Simulation summary

1. Ru4CrTa5 in P4/mmm: DFT (r2SCAN) PDOS(EF) of tantalum 5d orbitals per eV per atom of Ta 0.39, PDOS(EF) of chromium 3d orbitals per eV per atom of Cr 0.26, PDOS(EF) of ruthenium 4d orbitals per eV per atom of Ru 0.38
2. TlCs2Cl5 in Pnma: r2SCAN+rVV10 hole effective mass along [010] 2.5 m0, effective hole mass parallel to a 7.7 m0, effective mass of holes in the c direction 18 m0
3. MnLi3O4 in Pmn21: r2SCAN+U and HSE06 elastic modulus c11 120 GPa, elastic modulus c12 54.4 GPa, elastic modulus c13 46.9 GPa, elastic modulus c22 120 GPa, elastic modulus c23 44.7 GPa, elastic modulus c33 107 GPa
4. ZrSe in Cmcm: DFT (LDA) formation energy per atom -1.47 eV per atom
5. Sc6PdCu5 in Cmmm: DFT (r2SCAN) bulk modulus K 100 GPa
6. GeF3 in Fm-3m: DFT (r2SCAN) G 19.3 GPa, Young's modulus of elasticity 52.9 GPa, negative ratio of transverse to axial strain 0.37, calculated density 3.30 g/cm³, hydrostatic bulk modulus 69.5 GPa, universal anisotropy index A^U 6.8
7. NbS2 in P1: hybrid DFT (HSE06) largest sphere-integrated Nb moment magnitude 0.51 μB
8. IrTe2 in P-3m1: r2SCAN+rVV10 (remark: metallic, and in good metals electrons carry most of the heat) electronic part of the thermal conductivity (WF law, r2SCAN, 300 K) 16 W/mK, B/G 2.41, speed of sound (longitudinal) 3.12 km/s, speed of sound (transverse waves) 1.61 km/s, mean acoustic wave velocity 1.81 km/s, θ_Debye 186 K, lower limit of lattice thermal conductivity 0.42 W/mK; vs measured: IrTe2 (C2/m): Debye temperature 240 K (polycrystal, calorimetric, low-temperature specific heat)